DFT results

crystal	space group	system	method	remark	result	experiment
Pt3P7	Pca2_1	-	r2SCAN+rVV10	-	net moment 0.0 μB per atom	-
Ag2HgGeSeS3	Cm	conduction electrons	HSE06 + spin-orbit coupling	-	Seebeck coefficient at 600 K (doping 1e+18 per cm³) -337 μV/K; Seebeck coefficient at 600 K (doping 1e+19 per cm³) -158 μV/K; Seebeck coefficient at 600 K (doping 1e+20 per cm³) -52 μV/K	-
Ti2VO5	C2/c	-	HSE06	-	calculated band gap 1.2 eV	-
TiTaMo3	Fmm2	-	HSE06	-	density of states within about 0.4 eV of the Fermi level 0.714 states/eV per atom	-
GdB6 (gadolinium hexaboride)	Pm-3m	-	revPBE	-	bulk modulus 163 GPa	bulk modulus = 190 GPa (single crystal, 298 K, X-ray compression)
Tc3Si2Te6	P-31c	fixed Mn3Si2Te6 cell	PBEsol	doubtful: a missing or small moment may come from starting with too little spin, or none	calculated band gap 0.0 eV	-
TiMnFe	Imma	-	r2SCAN	-	colour CIELAB (L*) 82; colour CIELAB (a*) -1; colour CIELAB (b*) 7; colour CIELAB (C*) 7	-
Hf2AlSi2	Pbam	-	r2SCAN	-	shear modulus 81.8 GPa; Young's modulus 206 GPa	-
α-silicon nitride	-	Si-on-N antisite defect (Si_N), Wyckoff position 2a (0, 0, 0.29)	DD-RSH-CAM	further charges may be stable	emission width at 300 K (hole capture at charge -1) 0.65 eV	-
La8CoNiRh2	Cmmm	-	r2SCAN	-	states at the Fermi level per eV per atom of its element (La 5d) 0.88; states at the Fermi level per eV per atom of its element (La 4f) 0.083; states at the Fermi level per eV per atom of its element (Co 3d) 0.25; states at the Fermi level per eV per atom of its element (Ni 3d) 0.16; states at the Fermi level per eV per atom of its element (Rh 4d) 0.14	-
Hf3Mo2Zn	Cmmm	-	r2SCAN	-	mean Bader charge (Hf) 1.10 e; mean Bader charge (Mo) -1.16 e; mean Bader charge (Zn) -0.98 e	-
rhombohedral lanthanum aluminate	-	(10-10) biaxial strain, ε = +1.6%	B3LYP	-	calculated smallest direct gap 5.729 eV	unstrained LaAlO3 (rhombohedral perovskite, R-3c): band gap = 5.5 eV (single crystal, 300 K, VUV optical absorption)
T2-phase Nb5GeB2	-	-	r2SCAN	-	colour CIELAB (L*) 77; colour CIELAB (a*) 0.00; colour CIELAB (b*) 4; colour CIELAB (C*) 4	-
GaAlBAs3	P3m1	at 2.5 GPa	TM	-	volume 19 Å³ per atom	-
cubic Sc3InN(110) deposited on cubic GaP(110)	-	-	r2SCAN+rVV10	-	shortest distance across 2.50 Å; interface dipole -1.78 eV	-
TaMnIrPt	Pmmm	-	r2SCAN	-	interband ε2 (0.5 eV) 32; interband ε2 (0.75 eV) 23; interband ε2 (1 eV) 20; interband ε2 (1.25 eV) 21; interband ε2 (1.5 eV) 23; interband ε2 (2 eV) 25	-
MgPtAuZn	I-4m2	-	r2SCAN	-	states at the Fermi level per eV per atom of its element (Pt 5d) 0.37; states at the Fermi level per eV per atom of its element (Au 5d) 0.15; states at the Fermi level per eV per atom of its element (Zn 3d) 0.005	-
Hf2SbTe2	R-3m	-	r2SCAN+rVV10	-	colour CIELAB (L*) 66; colour CIELAB (a*) -3; colour CIELAB (b*) -5; colour CIELAB (C*) 6	-
C4H3CuI2N2	P2_1/c	-	r2SCAN+rVV10	-	field gradient Vzz (Cu) -7.26 ×10²¹ V/m²; field gradient's asymmetry (Cu) 0.61; quadrupole coupling size (Cu) 38.6 MHz; highest NQR line (Cu) 20.5 MHz	-
Cr2Os	Fd-3m	-	PET-OMat-S (machine-learned potential)	without LO-TO splitting	top optical phonon 413 cm⁻¹	-
Ba8CdNi7F32	P1	-	r2SCAN+U	-	density 5.17 g/cm³; energy above competing phases 10 meV/atom	-
La2MoSiO8	P21/c	-	r2SCAN	-	hole mass (at 2° from c) 3.4 m_e; hole mass (along b) 4.3 m_e; hole mass (at 2° from the normal to the bc plane) 17 m_e	-
LaHf2Zn9	R-3m	-	r2SCAN	-	electrons per atom (filled shells, La 5d) 3.3; band centre from the Fermi level (filled shells, La 5d) -2.31 eV; electrons per atom (filled shells, La 4f) 0.2; band centre from the Fermi level (filled shells, La 4f) -1.49 eV; electrons per atom (filled shells, Hf 5d) 3.6; band centre from the Fermi level (filled shells, Hf 5d) -1.72 eV	-
CuNi2Ge4O12	P-1	-	r2SCAN+U shifted to the HSE06 gap	-	refractive index at long wavelengths 2.47; electronic permittivity 6.10; refractive index at 589 nm 2.08; birefringence at long wavelengths 0.658; birefringence at 589 nm 0.886; onset of direct absorption at 1 per μm 1.11 eV	-